Calculated properties

Crystal, Space group, Theory, Result, experiment
LaMgIrO6, P312, r²SCAN, m(Ir) 0.79 μ_B; m(O) 0.11 μ_B, -
RbTlNbBr6, C2/c, r2SCAN+rVV10, m(Nb) 0.71 μ_B, -
Cs3PuBr6, P21/c, r2SCAN+U, m(Pu) 4.81 μ_B, -
Zr2Ni9Zn, P4/mmm, r²SCAN, m(Zr) -0.03 μ_B, -
L10 CoPt, -, r²SCAN, m(Co) 2.20 μ_B; m(Pt) 0.39 μ_B, "ordered moment 1.7 μB (for Co, on a powder), ordered moment 0.3 μB (for Pt)"